Calculated properties

With MACE-MPA-0 (machine-learned potential), we obtain for Cd7S5SeTe (space group R3m) (at 6 GPa) a V/N of 20.6 Å³/atom.
When Rb2NiO2 (I4/mmm) is measured, the volume is 22.82 Å³/atom (diffraction). Calculations on Rb2NiO2 (space group I4/mmm) with r²SCAN+rVV10 yield a V/N of 22.0 Å³/atom.
Calculations on monoclinic C<sub>3</sub>GeSi<sub>2</sub> (space group Cm) (biaxial ε<sub>∥</sub> = -1.6%, (100) plane) with r2SCAN meta-GGA yield a V/N of 10.5 Å³/atom.
With r²SCAN+rVV10, we obtain for C12H18Al2Cl6S2 (space group C2/c) a V/N of 12.9 Å³/atom.
With MEAM (force field), we obtain for Cr3Si-type NiV<sub>3</sub> (under uniaxial strain of -2% in the [111] direction) a V/N of 13.1 Å³/atom.
With r2SCAN meta-GGA, we obtain for rhombohedral AgAlCu<sub>2</sub>Sc<sub>4</sub> (space group R-3m) a V/N of 18.4 Å³/atom.
Calculations on tetragonal Ge<sub>3</sub>Y<sub>2</sub> (space group P4/mbm) with r2SCAN meta-GGA yield a V/N of 21.9 Å³/atom.
With DFT (PBEsol), we obtain for monoclinic Al<sub>2</sub>AsBi<sub>3</sub>GaIn (space group Pm) (at a pressure of 3 GPa) a V/N of 29.1 Å³/atom.
Calculations on orthorhombic HfO<sub>4</sub>Sn (space group Cmmm) with HSE06+D3 yield a V/N of 12.1 Å³/atom.
Calculations on orthorhombic O<sub>4</sub>TiV (space group Cmmm) with r²SCAN+U yield a V/N of 10.1 Å³/atom.
Calculations on tetragonal Sb<sub>4</sub>Y<sub>2</sub>Zn (space group P-4m2) with r²SCAN+rVV10 yield a V/N of 26.0 Å³/atom.
With HSE06 hybrid DFT, we obtain for tetragonal OSr<sub>2</sub>Te (space group P4/nmm) a V/N of 27.2 Å³/atom.
With r2SCAN meta-GGA, we obtain for orthorhombic Ca<sub>2</sub>Ga<sub>4</sub>Ni<sub>3</sub> (space group Fmmm) a V/N of 16.9 Å³/atom.
With PET-OMat-S (machine-learned potential), we obtain for rhombohedral Al<sub>5</sub>As<sub>3</sub>B<sub>3</sub>Sb<sub>5</sub> (space group R3m) a V/N of 23.4 Å³/atom.
Calculations on trigonal O<sub>9</sub>Sn<sub>4</sub>Sr (space group P321) with r2SCAN meta-GGA yield a V/N of 15.5 Å³/atom.
Calculations on orthorhombic B<sub>2</sub>Co<sub>3</sub>Fe (space group Fmm2) with PET-OMat-S (machine-learned potential) yield a V/N of 8.8 Å³/atom.
Calculations on monoclinic CoIrMnSi (space group C2) with r2SCAN meta-GGA yield a V/N of 12.6 Å³/atom.
With r2SCAN meta-GGA, we obtain for rhombohedral Pd<sub>2</sub>Sc<sub>4</sub>Zn (space group R-3m) a V/N of 19.9 Å³/atom.
Calculations on monoclinic Al<sub>6</sub>NiPtRh<sub>4</sub> (space group C2/m) with MACE-MPA-0 (machine-learned potential) yield a V/N of 13.5 Å³/atom.
With PET-OMAD-S (machine-learned potential), we obtain for CaIr2Zn4 (space group I4/mmm) a V/N of 15.4 Å³/atom.
As measured, B6Nd (Pm-3m) has a volume of 10.05 Å³/atom (diffraction). Calculations on cubic B<sub>6</sub>Nd (space group Pm-3m) with r2SCAN meta-GGA yield a V/N of 10.1 Å³/atom.
With r²SCAN+rVV10, we obtain for tetragonal BiTeY (space group P4/nmm) a V/N of 29.5 Å³/atom.
Calculations on orthorhombic Au<sub>4</sub>FeV (space group Cmmm) with DFT (PBEsol) (remark: doubtful) yield a V/N of 15.6 Å³/atom.
With r2SCAN meta-GGA, we obtain for tetragonal AlBa<sub>4</sub>Zn<sub>5</sub> (space group I4mm) a V/N of 32.4 Å³/atom.
Experimentally, Cs2O15V4Zn4 (C2/c) has a volume of 17.19 Å³/atom (273 K, diffraction). Calculations on monoclinic Cs<sub>2</sub>O<sub>15</sub>V<sub>4</sub>Zn<sub>4</sub> (space group C2/c) with r2SCAN meta-GGA yield a V/N of 17.3 Å³/atom.
Calculations on tetragonal AsCu<sub>4</sub> (space group I4/m) (under uniaxial strain of -2.4% in the [110] direction) with DFT (PBEsol) yield a V/N of 12.2 Å³/atom.
Calculations on RuPdNi2B2 (space group Fmm2) with r2SCAN meta-GGA yield a V/N of 10.1 Å³/atom.
With PET-MAD-S 1.6 (machine-learned potential), we obtain for orthorhombic CaClCs<sub>2</sub>I<sub>3</sub> (space group Immm) a V/N of 46.5 Å³/atom.
With r²SCAN+U+rVV10, we obtain for MnGeO2 (space group P21) a V/N of 13.0 Å³/atom.
In the lab, Bi2STe2 (R-3m) shows a volume of 32.48 Å³/atom (diffraction). Calculations on tetradymite Bi<sub>2</sub>STe<sub>2</sub> with r²SCAN+D4 yield a V/N of 32.3 Å³/atom.
Calculations on tetragonal Al<sub>2</sub>As<sub>4</sub>GeMg (space group I-42m) with r²SCAN+rVV10 yield a V/N of 23.5 Å³/atom.
Calculations on monoclinic F<sub>2</sub>O<sub>2</sub>Zn (space group P2/c) with r²SCAN+rVV10 yield a V/N of 13.4 Å³/atom.